| Compound | Space group | System | Theory | Remark | Result | observed |
|---|---|---|---|---|---|---|
| Fe₁₂As₅ | R32, #155 | - | r2SCAN meta-GGA | - | density ρ 7.84 g/cc; energy relative to the most stable decomposition products 72 meV per atom; atomization energy per atom 4.13 eV/atom; Fermi-level density of states 0.45 per eV per atom | - |
| CdMn₄Li₂P₄ | Pmm2, #25 | - | r2SCAN meta-GGA | - | density ρ 3.82 g/cc; energy relative to the most stable decomposition products 20 meV per atom; atomization energy per atom 3.39 eV/atom | - |
| RhH₂ | Fm3̄m, #225 | - | r2SCAN meta-GGA | - | energy relative to the most stable decomposition products 22 meV per atom; Fermi-level density of states 0.24 per eV per atom | - |
| MnK₂OF₄ | P4/mmm, #123 | - | r²SCANh | - | calculated Eg (direct) 3.30 eV; density ρ 3.00 g/cc | - |
| ZrHg₃Se₂Cl₆ | P2₁/c, #14 | - | r²SCAN+rVV10 with independent particles and HSE06's gap, at long wavelengths | - | long-wavelength birefringence in the independent-particle approximation 0.109; n(0) (IPA) 2.20 | - |
| Bi₄MgDy₃ | R3m, #160 | - | r2SCAN meta-GGA | - | formation energy per atom -0.86 eV/atom | - |
| MgKBr₃ | R3m, #160 | - | G0W0 with the Bethe-Salpeter equation (from r²SCAN) | - | G0W0-BSE energy of the first direct exciton 5.59 eV; calculated Eb of the optical-gap exciton 0.88 eV | - |
| RhRu | P4/mmm, #123 | - | MACE-MPA-0 (machine-learned potential) | - | volume 14.1 Å^3/atom | - |
| TlRhTe2 | P-3m1 | - | r2SCAN meta-GGA | - | electron-phonon resistivity at 300 K 63.9 μΩ-cm | - |
| YC₂ | P6/mmm, #191 | - | DFT-LDA | - | density of states within about 0.2 eV of the Fermi energy 0.376 states/eV per atom | - |
| Al₃GaAs₄ | P3m1, #156 | - | GW (G0W0@PBEsol) | - | calculated energy gap 1.87 eV | Ga0.25Al0.75As (alloy, F-43m): band gap 2.0 eV (300 K, indirect, Schottky barrier photoresponse) |
| Be₄ZnS₅ | Imm2, #44 | - | r2SCAN meta-GGA | - | formation energy per atom -1.16 eV/atom | - |
| FeB-type TiB | - | - | DFT (PBEsol) | - | electron-phonon resistivity at 300 K 15.4 μΩ-cm | resistivity 40 μΩ cm (rhombic) |
| Ir₆Mn₆Ta | I4/mmm, #139 | - | r2SCAN meta-GGA | - | maximum on-site magnetic moment 3.67 Bohr magnetons; magnetization 0.00 T; spin polarization ratio at the Fermi energy (absolute value) 0.0 %; lowest energy among non-FM spin configurations, referenced to FM -194 meV per magnetic atom | - |
| Zn₃NSb | Pm3̄m, #221 | - | PET-OMAD-S (machine-learned potential) | - | lowest q = 0 optical phonon frequency ν_opt (minus sign if imaginary) -53.94 1/cm | - |
| Nb3V3RhGa | R3 | - | DFT (PBE) | - | density ρ 8.09 g/cc; energy relative to the most stable decomposition products 55 meV per atom; atomization energy per atom 5.91 eV/atom; Fermi-level density of states 1.17 per eV per atom | - |
| SnIn₂ | Fm3̄m, #225 | - | MACE-MPA-0 (machine-learned potential) | - | volume 32.4 Å^3/atom | - |
| Mo₃Nb₂GdH₄ | P4/mmm, #123 | - | r2SCAN meta-GGA | - | density ρ 8.65 g/cc; atomization energy per atom 4.57 eV/atom; Fermi-level density of states 0.32 per eV per atom | - |
| VCdAgO₄ | Cmcm, #63 | - | r2SCAN meta-GGA | - | volume 14.2 Å^3/atom | VCdAgO4 (Pnma): volume 13.29 Å³/atom (diffraction) |
| NbHfYO₆ | P312, #149 | - | DFT (PBE) | - | net magnetization 0.00 μB per atom | - |
| K₄CaC₃N₆ | Im3̄m, #229 | - | r²SCAN+U ΔSCF, scaled to measurement | - | estimated lowest Eu²⁺ 4f→5d absorption energy 2.83 eV | - |
| BiNa₆H₂Br | Fm3̄m, #225 | start: r²SCAN | GW (G0W0@r²SCAN) | - | calculated energy gap 2.82 eV | - |
| He2MnMoF6 | Fm-3m | - | r2SCAN meta-GGA | - | energy relative to the most stable decomposition products 11 meV per atom | - |
| VNiSi | P-62m | - | r2SCAN meta-GGA | not the ground state | density of states within about 0.4 eV of the Fermi energy 0.626 states/eV per atom; electron spin polarization in an energy window around EF 25.67 %; largest local spin magnetic moment μ_spin 1.198 Bohr magnetons | - |
| Zr₂As₂S | P3̄m1, #164 | - | WC | - | electron effective mass 0.48 m₀ | - |
| Ti3Ir | Cccm | no spin | DFT (PBE) | - | bulk modulus B0 164 GPa | - |
| MnGe₃Te₄ | Pm, #6 | - | r²SCAN+rVV10, averaged at 300 K | - | average hole effective mass 0.23 m₀ | - |
| rock salt RbCl | Fm3̄m, #225 | - | r²SCAN+rVV10 | - | volume 35.1 Å^3/atom | volume 35.63 Å³/atom (diffraction) |
| MoS₂ | - | freestanding sheet, two layers, parallel, S over S | DFT-LDA | - | binding energy per unit area between the two layers 0.177 J/m² | - |
| bct Sn | I4/mmm, #139 | - | RPBE | - | Debye characteristic temperature from elastic data 90.91 K | Sn (I41/amd): Debye temperature 200 K (low-temperature value) |
| KTiF5 | P4/m | - | r2SCAN meta-GGA | without LO-TO splitting | maximum zone-center phonon frequency (no LO-TO splitting) 620 1/cm | - |
| PtBaSi₃ | I4mm, #107 | - | isotropic Eliashberg theory in r²SCAN | - | superconducting critical temperature Tc (isotropic Migdal–Eliashberg, r2SCAN) 2.2 K | superconducting temperature 2.25 K (on a polycrystal) |